DFT results

At the r2SCAN+rVV10 level, Cs$_{3}$RbNa$_{2}$As$_{2}$ [P3m1, no. 156] shows a ΔE$_{hull}$ of 3 meV per atom, a cohesive energy of 1.93 eV per atom and a D$_{calc}$ of 3.71 g/cm^3.

At the r2SCAN meta-GGA level, a (01-1)-oriented surface of SrRhF$_{6}$ [P-1, no. 2] (F termination above F and F) shows an outward relaxation of surface F atoms relative to the slab center of -0.02 Å.

At the r2SCAN+rVV10 level, SrCa$_{2}$N [R-3m, no. 166] shows a plasma frequency of 2.74 eV, an rms electron group velocity at E$_{F}$ of 3.95 ×10⁵ m/s, a product of electrical resistivity ρ and carrier mean free path λ of 27.7 ×10⁻¹⁶ Ω m², a ħω_p,min of 1.25 eV, an ω$_{p}$,max of 3.24 eV and a resistivity scaling figure of merit ρλ for the best axis of 20.1 ×10⁻¹⁶ Ω m².

At the r2SCAN meta-GGA level, Ag8Zn2Al [C2/m] shows a Re(ε) at 633 nm of -16 and an absorptive part ε$_{2}$ of the complex permittivity for 633 nm light of 4.2.

At the r2SCAN with HSE06 band edges level, fluorine on the sulfur site in Ag$_{3}$PS$_{4}$ [Pmn2$_{1}$, no. 31] (4b position, fractional coordinates 0.22, 0.66, 0.57, optimal growth conditions for forming the defect) shows a formation energy in the +1 charge state with the Fermi level at the valence band maximum of -0.12 eV, a formation energy in the 0 charge state with the Fermi level at the valence band maximum of 2.07 eV and a formation energy in the -1 charge state with the Fermi level at the valence band maximum of 3.04 eV.

According to HSE06 with spin–orbit coupling, electrons in InGaF4 [C2/c] has a (S²σ/τ)_max at T = 300 K subject to abs(S) ≥ 100 μV/K of 3.0 ×10¹⁰ W/(m K² s) and a (S²σ/τ)_max at T = 600 K subject to abs(S) ≥ 100 μV/K of 31 ×10¹⁰ W/(m K² s).

According to r2SCAN+U, CeUO$_{4}$ [R-3m, no. 166] has a total magnetic moment per atom of 0.00 μB per atom.

At the r2SCAN+DMFT at 600 K, paramagnetic level, La5V2O12 [C2] shows a largest DMFT instantaneous local moment m$_{inst}$ along the spin quantisation axis of 1.57 μB and a DMFT long-time local moment along one axis in the paramagnetic state, maximum over sites of 0.97 μB.

According to r2SCAN+U, CeF6Na2Rb [R3, #146] has a saturation magnetization of 0.070 T.

According to r2SCAN meta-GGA, LaSiBi$_{2}$ [P4/mmm, no. 123] has a mean atomic volume of 27.9 Å3/atom.

At the r2SCAN+U level, rutile-type NiF$_{2}$ shows a density-of-states mass of conduction electrons of 2.4 mₑ, a CB effective density of states at 300 K of 9.3e+19 per cm³, a CB1–CB2 separation within the CBM spin channel of 0.40 eV, a hole effective mass m$_{h}$* of 2.4 mₑ, a density of states effective mass of holes of 7.3 mₑ and a valence band effective density of states N$_{v}$ at 300 K of 4.9e+20 per cm³.

According to r2SCAN with HSE06 band edges, hydrogen in an interstitial position in SrCuSF [P4/nmm, no. 129] (in the growth regime where the defect forms most readily) has a formation energy in the +1 charge state with the Fermi level at the valence band maximum of 1.08 eV, a formation energy in the 0 charge state with the Fermi level at the valence band maximum of 2.41 eV and a formation energy in the -1 charge state with the Fermi level at the valence band maximum of 3.96 eV.

According to r2SCAN meta-GGA, TiMnPt2 [I4/mmm] has a mean atomic volume of 15.0 Å3/atom.

According to G0W0+BSE, AlGaN$_{2}$ [P-4m2, no. 115] (periodic 4/4 multilayer) has an index of refraction at 589 nm (excitons included) of 2.191.

At the r2SCAN+rVV10 level, AgAuSn$_{2}$Se$_{4}$ [Fmm2, no. 42] shows a Re(ε) at 633 nm of 5.7 and an absorptive part ε$_{2}$ of the complex permittivity for 633 nm light of 4.6.

At the r2SCAN meta-GGA level, a (0001)-oriented surface of Mn$_{2}$S$_{3}$ [R-3, no. 148] (a half-occupied layer of Mn termination above 3 S) shows a sphere-integrated magnetic moment of the topmost manganese atoms of 3.90 μB.

At the DFT (PBEsol) level, a neutral Ni-on-Pd antisite in Co2PdNi [P-6m2] (36-atom cell, from the pure elements) shows a ΔE$_{f}$ of -0.34 eV.

At the HSE06 hybrid DFT level, InGa$_{3}$N$_{2}$Sb$_{2}$ [C2, no. 5] shows an average DOS within approximately ±0.4 eV of the Fermi level of 0.047 states/eV per atom.

According to r2SCAN+rVV10, Sr$_{3}$Si$_{2}$As$_{4}$ [C2/c, no. 15] (calculated at 300 K) has an ω at 50% κ$_{ph}$ accumulation of 48 cm-1 and an ω at 90% κ$_{ph}$ accumulation of 115 cm-1.

At the r2SCAN meta-GGA level, MgCo$_{2}$Ga [P4/mmm, no. 123] shows a lightness (L*) of 79, a CIELAB a* of 1, a b* value of 5 and a chroma (C*$_{ab}$) of 5.

At the r2SCAN meta-GGA level, chalcopyrite LiInTe$_{2}$ (remark: signs depend on the cell's orientation) shows a SHG coefficient d$_{14}$ of 46.0 pm/V.

At the r2SCAN meta-GGA level, Nb$_{6}$CoSn$_{2}$ [P-62m, no. 189] shows a Fermi-level DOS including spin-orbit effects of 0.49 per eV per atom.

According to r2SCAN meta-GGA, BaZrN$_{2}$ [P4/nmm, no. 129] (remark: with a line 80% as strong at 576 cm⁻¹) has a phonon frequency ω of the strongest Raman-active mode with ω > 50 cm⁻¹ of 713 cm-1.

At the DFT (PBEsol) level, Mg4Ti2O3N3 [P-3m1] shows a shear modulus of elasticity of 152 GPa and a Young's modulus of 362 GPa.

According to r2SCAN meta-GGA, MgHfIrAl [F-43m, no. 216] (calculated at 600 K) has an ω at 50% κ$_{ph}$ accumulation of 65 cm-1 and an ω at 90% κ$_{ph}$ accumulation of 116 cm-1.

According to r2SCAN meta-GGA, Y$_{2}$PPo [R-3m, no. 166] has a ΔH$_{f}$ of -1.62 eV per atom.

At the r2SCAN meta-GGA level, Sc$_{4}$Al$_{3}$ [P6/mmm, no. 191] shows an electrical resistivity at 300 K of 46.9 μΩ-cm.

At the r2SCAN meta-GGA level, Na$_{4}$HfO$_{4}$ [P-1, no. 2] shows a ΔE$_{hull}$ of 45 meV per atom, a cohesive energy of 4.75 eV per atom, a D$_{calc}$ of 4.12 g/cm^3 and an energy of formation including the spin-orbit interaction of -2.306 eV per atom.

As measured, unstrained WO3 (P21/c) has a volume of 13.24 Å³/atom (diffraction). According to DFT (PBEsol), WO$_{3}$ [P-42$_{1}$m, no. 113] (+1.5% biaxial strain parallel to (001)) has a mean atomic volume of 14.0 Å3/atom.

At the r2SCAN meta-GGA level, Ba$_{5}$SrMg$_{6}$ [Immm, no. 71] shows an imaginary part of the interband dielectric function at 0.5 eV of 53, an imaginary part of the interband dielectric function at 0.75 eV of 36, an imaginary part of the interband dielectric function at 1 eV of 16, an imaginary part of the interband dielectric function at 1.25 eV of 9.5, an imaginary part of the interband dielectric function at 1.5 eV of 9.6 and an imaginary part of the interband dielectric function at 2 eV of 13.

According to r2SCAN+rVV10, Cs3Ag2PdBr9 [P-3m1] has a mean atomic volume of 30.4 Å3/atom.

According to r2SCAN meta-GGA, PtZn$_{7}$ [Fm-3m, no. 225] has a mean atomic volume of 14.0 Å3/atom.